{"compound": "Ni₂Sc₂Cl", "space_group": "R3̄m, #166", "method": "DFT-r2SCAN", "crystallographic density D_x [g/cc]": 4.42, "cohesion energy [eV/atom]": 4.54, "density of states at the Fermi level [per eV per atom]": 0.939}
{"compound": "HgEu₂O₄", "space_group": "C2/m, #12", "method": "DFT-r2SCAN", "crystallographic density D_x [g/cc]": 7.25, "E_hull (compound itself excluded from the hull) [meV atom⁻¹]": 50, "cohesion energy [eV/atom]": 4.65, "density of states at the Fermi level [per eV per atom]": 0.10}
{"compound": "Al₂ScInN₄", "space_group": "P4̄2m, #111", "method": "DFT-PBE", "crystallographic density D_x [g/cc]": 4.370, "average nearest-neighbour interatomic distance [angstrom]": 1.983, "a-axis length [angstrom]": 4.629, "unit cell dimension c [angstrom]": 4.784, "average nearest-neighbor distance at the 4-coordinate Sc site [angstrom]": 2.093}
{"compound": "Ba₂H₃Cl", "space_group": "P3̄m1, #164", "method": "DFT-r2SCAN", "crystallographic density D_x [g/cc]": 4.20, "E_hull (compound itself excluded from the hull) [meV atom⁻¹]": 3, "cohesion energy [eV/atom]": 3.31}
{"compound": "AlZr₅Sb₃", "space_group": "P6₃/mcm, #193", "method": "DFT-r2SCAN", "crystallographic density D_x [g/cc]": 7.37, "cohesion energy [eV/atom]": 5.21, "density of states at the Fermi level [per eV per atom]": 0.46}
{"compound": "Ni₂Co₇Ca₃B₆", "space_group": "Cmmm, #65", "method": "DFT-r2SCAN", "crystallographic density D_x [g/cc]": 6.16, "E_hull (compound itself excluded from the hull) [meV atom⁻¹]": 46}
{"compound": "Co₂Mn₂O₈H₃", "space_group": "Pm, #6", "method": "r2SCAN+rVV10", "crystallographic density D_x [g/cc]": 5.21, "E_hull (compound itself excluded from the hull) [meV atom⁻¹]": 28, "cohesion energy [eV/atom]": 4.66}
{"compound": "RbAs", "space_group": "P2₁/c, #14", "method": "r2SCAN+rVV10", "crystallographic density D_x [g/cc]": 3.99, "E_hull (compound itself excluded from the hull) [meV atom⁻¹]": -22, "cohesion energy [eV/atom]": 2.52}
{"compound": "α-aluminum oxide", "space_group": "R3̄c, #167", "lab value": "density = 3950 kg/m³ (fiber FP), cohesive energy = 6.342 eV per atom (hexagonal, 0 K)", "method": "DFT-PBE", "crystallographic density D_x [g/cc]": 3.87, "cohesion energy [eV/atom]": 6.23}
{"compound": "AuMo2S4Br", "space_group": "Pmc21", "method": "r2SCAN+rVV10", "crystallographic density D_x [g/cc]": 5.85, "E_hull (compound itself excluded from the hull) [meV atom⁻¹]": 31, "cohesion energy [eV/atom]": 4.44}
{"compound": "RhAs (rhodium monoarsenide)", "space_group": "P6₃/mmc, #194", "lab value": "RhAs (cherepanovite, Pnma): density = 9.72 g/cm³ (natural mineral with minor Ru, Pt, Ni, calculated from X-ray cell)", "method": "DFT-r2SCAN", "crystallographic density D_x [g/cc]": 9.15, "E_hull (compound itself excluded from the hull) [meV atom⁻¹]": 99, "cohesion energy [eV/atom]": 4.60, "density of states at the Fermi level [per eV per atom]": 0.59}
{"compound": "LaSbO₃", "space_group": "I4mm, #107", "method": "DFT-r2SCAN", "crystallographic density D_x [g/cc]": 6.16}
{"compound": "Sr₂CoWO₆ (strontium cobalt tungstate)", "space_group": "P1̄, #2", "method": "r2SCAN+U", "crystallographic density D_x [g/cc]": 6.83, "E_hull (compound itself excluded from the hull) [meV atom⁻¹]": -37}
{"compound": "VRb₂OF₅", "space_group": "I4mm, #107", "method": "DFT-r2SCAN", "crystallographic density D_x [g/cc]": 3.56, "cohesion energy [eV/atom]": 4.55}
{"compound": "B2 AuY", "lab value": "a = 3.559 Å (diffraction)", "method": "DFT-PBEsol", "crystallographic density D_x [g/cc]": 10.64, "average nearest-neighbour interatomic distance [angstrom]": 3.072, "a-axis length [angstrom]": 3.547, "average nearest-neighbor distance at the 8-coordinate Y site [angstrom]": 3.072}
{"compound": "V₆Ta₂Hf", "space_group": "P3̄m1, #164", "method": "DFT-PBE", "crystallographic density D_x [g/cc]": 10.05, "E_hull (compound itself excluded from the hull) [meV atom⁻¹]": 15, "cohesion energy [eV/atom]": 6.17, "density of states at the Fermi level [per eV per atom]": 1.92}
{"compound": "CdIr₄CaB₄", "space_group": "F222, #22", "method": "DFT-r2SCAN", "crystallographic density D_x [g/cc]": 11.18, "cohesion energy [eV/atom]": 6.17, "density of states at the Fermi level [per eV per atom]": 0.12}
{"compound": "Ru₁₁Lu₃B₄", "space_group": "P6/mmm, #191", "method": "DFT-r2SCAN", "crystallographic density D_x [g/cc]": 10.95, "cohesion energy [eV/atom]": 6.22, "density of states at the Fermi level [per eV per atom]": 0.70}
{"compound": "VRaHO₂", "space_group": "P4/mmm, #123", "method": "r2SCAN+U+rVV10", "crystallographic density D_x [g/cc]": 7.87, "E_hull (compound itself excluded from the hull) [meV atom⁻¹]": -41}
{"compound": "zinc-blende AlP", "space_group": "F-43m", "system": "-2% uniaxial strain along [001]", "lab value": "unstrained AlP (cubic, F-43m): density = 2.4 g/cm³ (300 K)", "method": "DFT-PBEsol", "crystallographic density D_x [g/cc]": 2.365, "average nearest-neighbour interatomic distance [angstrom]": 2.364, "shortest Al–X distance (X in the first shell) [angstrom]": 2.364, "maximum first-shell bond length around aluminum [angstrom]": 2.364, "average transverse strain [%]": 0.699}
{"compound": "(SBrF2)(BF4)", "space_group": "P1", "method": "r2SCAN+D4", "crystallographic density D_x [g/cc]": 2.64, "E_hull (compound itself excluded from the hull) [meV atom⁻¹]": 27}
{"compound": "TlCdAu₄Rb₄", "space_group": "C2/m, #12", "method": "DFT-r2SCAN", "crystallographic density D_x [g/cc]": 6.67, "cohesion energy [eV/atom]": 2.20, "density of states at the Fermi level [per eV per atom]": 0.38}
{"compound": "KNiPO4", "space_group": "Pna21", "method": "r2SCAN+U", "crystallographic density D_x [g/cc]": 3.26, "E_hull (compound itself excluded from the hull) [meV atom⁻¹]": 28}
{"compound": "MgNa₅GeSb", "space_group": "P6̄m2, #187", "method": "r2SCAN+rVV10", "crystallographic density D_x [g/cc]": 2.65, "E_hull (compound itself excluded from the hull) [meV atom⁻¹]": 38, "cohesion energy [eV/atom]": 2.14}